Reported measurements

Cr (Im-3m, 2 atoms per cell) | experimental | cell volume V 23.89 Å³, or 11.94 Å³ per atom